NaBa₄Lu₃H₆O₆ [R-3] was studied in an estimate of Ce³⁺'s light (r²SCAN+U ΔSCF and a learned potential's force constants, scaled to measurement), where its estimated Eem (Ce³⁺, 5d→4f) equals 1.82 eV.